## rubidium iodide [Cmcm, No. 63]
DFT (PBE) results
volume: 48.8 Å³ per atom
experiment: RbI (Fm-3m): volume = 49.47 Å³/atom (diffraction)

## rhombohedral indium(III) oxide, -0.8% biaxial strain parallel to (0001)
DFT (PBEsol) results
remark: doubtful
static dielectric constant: 12.5

## Mn2GeO6 [Cmmm, No. 65]
r²SCAN+U results
largest atomic moment: 2.54 μB
magnetisation: 0.00 T
lead of parallel spins over the best other order: -24 meV per magnetic atom

## layered LCO [R-3m, No. 166], under an applied pressure of 3 GPa
PW91 results
calculated smallest direct gap: 1.212 eV

## Li3Pt3H4 [Pmmm]
r2SCAN meta-GGA results
density: 10.91 g/cm³
energy above competing phases: 22 meV/atom
cohesive energy: 3.58 eV/atom
states at Fermi level: 0.16 per eV per atom

## NaMgAs [P4/nmm, No. 129]
DFT-LDA results
volume: 21.9 Å³ per atom
experiment: volume = 23.18 Å³/atom (diffraction)

## AuCu3-type YIn3
DFT (PBEsol) results
remark: doubtful
density of states within about 0.2 eV of the Fermi level: 0.470 states/eV per atom

## CaGaSiH [P3m1, No. 156]
HSE06 hybrid DFT results
calculated band gap: 0.62 eV

## K5Na3S4 [Pm]
HSEsol results
calculated least direct gap: 3.47 eV
density: 2.11 g/cm³
energy above competing phases: 16 meV/atom

## NaCa2Al6 [I41/amd, No. 141]
r2SCAN meta-GGA results
calculated band gap: 0.00 eV

## NpCoB4 [P6/mmm, No. 191]
r2SCAN meta-GGA results
density: 10.23 g/cm³
energy above competing phases: 230 meV/atom
cohesive energy: 5.95 eV/atom
states at Fermi level: 0.47 per eV per atom

## IrSi3P3 [Cm, No. 8]
an optimally tuned hybrid (PBE-based) results
tuned share of exact exchange at short range: 17.0 %
spread of the Wannier function that it's tuned on: 3.59 Å²

## TiSnSe4 [P2/m, No. 10], two-dimensional crystal, 4-layer
PET-MAD-S 1.6 (machine-learned potential) results
remark: doubtful: it includes the strain energy of another functional's geometry
cleavage energy: 0.06 J/m²

## BaCdSbF [P4/nmm]
r²SCAN+rVV10 results
share of the heat-carrying phonons' scattering that is by four-phonon collisions at 300 K by the Boltzmann equation in r2SCAN: 9 %
lattice thermal conductivity in its best direction at 300 K by the Boltzmann equation in r2SCAN: 2.88 W/(m K)

## zinc blende gallium antimonide
DFT (PBE) results
volume: 30.0 Å³ per atom

## w-boron nitride [P63mc, No. 186]
HSE06@PBE results
calculated band gap: 6.57 eV
experiment: BN (h-BN, P63/mmc): band gap = 5.97 eV (approximate)

## RaPt2O4 [Pnma], temperature: 300
Boltzmann equation in r²SCAN results
mean lattice thermal conductivity at 300 K by the Boltzmann equation in r2SCAN: 10.18 W/(m K)
lattice thermal conductivity in r2SCAN at 300 K in the worst direction: 3.10 W/(m K)
ratio of the lattice thermal conductivity in r2SCAN at 300 K in the best direction to that in the worst: 6.5
mean width of the phonons, as a share of their frequency, in r2SCAN at 300 K: 0.8 %
share of the lattice thermal conductivity that is tunnelling between modes at 300 K by the Boltzmann equation in r2SCAN: 2 %

## TiHfCAs [P4/mmm, No. 123]
SevenNet-0 (machine-learned potential) results
elastic constant C44: 55.17 GPa
Poisson's ratio (Hill average): 0.309
longitudinal speed of sound in a polycrystal: 6.016 km/s
transverse speed of sound in a polycrystal: 3.163 km/s
elastic Debye temperature: 422.3 K

## TlGa(BO3)2 [R-3, No. 148]
r²SCAN, averaged at 300 K results
mean hole mass: 1.89 mₑ

## RbNaMo3O10 [Pnma, No. 62]
r2SCAN meta-GGA results
volume: 14.9 Å³ per atom

## NbP [P-6m2]
SevenNet-l3i5 (machine-learned potential) results
lowest optical phonon at the zone centre (negative if imaginary): 321.0 cm⁻¹

## K2NiF4-type strontium orthotitanate, -0.5% [001] uniaxial strain
DFT (PBEsol) results
lowest optical phonon at the zone centre (negative if imaginary): 114.2 cm⁻¹
mean lattice thermal conductivity at 300 K: 5.416 W/(m K)
lattice thermal conductivity across the c axis at 300 K: 5.698 W/(m K)
lattice thermal conductivity along the c axis at 300 K: 4.853 W/(m K)
mean lattice thermal conductivity at 300 K with a single isotope of each element: 5.434 W/(m K)
experiment: Sr2TiO4 (I4/mmm): thermal conductivity = 2.9 W/(m K) (film, 200 nm, along c, 295 K, time-domain thermoreflectance)

## Ga(NH2)F2 [C2/m, No. 12]
HSE06+D3 results
magnetic moment: 0.00 μB per atom

## CsPrCdTe3 [Cmcm, No. 63]
HSE06 hybrid DFT results
remark: 4f levels left out
calculated least direct gap: 2.22 eV

## SrAl2C2 [P-3m1, No. 164]
r²SCAN+rVV10 results
density: 3.92 g/cm³
energy above competing phases: -28 meV/atom
cohesive energy: 5.22 eV/atom

## Nb2AsP [Imm2], (010) surface, 8.5 Å film
RPBE results
density of states within about 0.2 eV of the Fermi level: 0.702 states/eV per atom

## V2MoO6 [P42/mnm], double counting: fixed, kelvin: 600
PBEsol+DMFT at 600 K with a fixed double counting, paramagnetic results
paramagnet's gap by DMFT: 0.0 eV
mass enhancement by DMFT: 2.6
electronic heat capacity coefficient γ by DMFT, per formula unit: 86.4 mJ/(mol K²)
paramagnet's largest lasting local moment along one axis by DMFT: 1.2 μB
largest instantaneous local moment along one axis by DMFT: 1.82 μB

## cesium metaarsenite [Cc, No. 9]
r²SCAN+rVV10 results
volume: 22.3 Å³ per atom

## YScH4 [P4/mmm, No. 123]
r2SCAN meta-GGA results
magnetic moment: 0.00 μB per atom

## TlHS [P21, No. 4]
HSE06+D3 results
volume: 21.4 Å³ per atom

## MgCu2-type ZrV2
PBE+rVV10L results
density of states within about 0.2 eV of the Fermi level: 2.031 states/eV per atom

## LiCN2H [R3]
HSE06 hybrid DFT results
calculated least direct gap: 5.08 eV